Calculations on UFeRuSi2 in P4/nmm with r2SCAN yield a crystal density of 9.36 g/cm3, a cohesive energy of the solid of 5.76 eV/atom and a D(E_F) of 0.578 per eV per atom.

Calculations on beta-Si3N4 in P63/m (started as P63/m) with PET-OMat-S (machine-learned potential) yield a cell volume per atom of 11 Å³ per atom. When it is measured, the volume is 10.40 Å³/atom (295 K, diffraction).

With r2SCAN+rVV10, we obtain for hexagonal ZnS a net magnetic moment μ of 0.0 Bohr magnetons per atom.

Calculations on RuCoSi2 in P4/mmm, tetragonal with LDA yield a theoretical E_gap of 0.0 eV.

With PBEsol, we obtain for kotulskite (PdTe) in P63/mmc (-0.75% biaxial strain in the (0001) plane) a room-temperature resistivity of 22 micro-ohm cm. Measurements on unstrained PdTe (NiAs-type hexagonal, P63/mmc) find a resistivity of 61.7 μΩ cm (single crystal, 300 K, four-probe resistivity).

Calculations on CaGeO2(OH)2 in Cc, monoclinic with r2SCAN+rVV10 yield a crystal density of 3.60 g/cm3, an E_hull (compound itself excluded from the hull) of -1 meV atom⁻¹ and a cohesive energy of the solid of 4.82 eV/atom.

With PBEsol, Reuss's bound at 300 K, we obtain for La3Lu in Pm-3m, cubic a bulk modulus in the Reuss approximation at 300 K calculated with the PBEsol functional of 32.1 GPa.

With vdW-DF-cx, we obtain for Ge2Sb2Te2Se3 in P-3m1 a cell volume per atom of 26 Å³ per atom.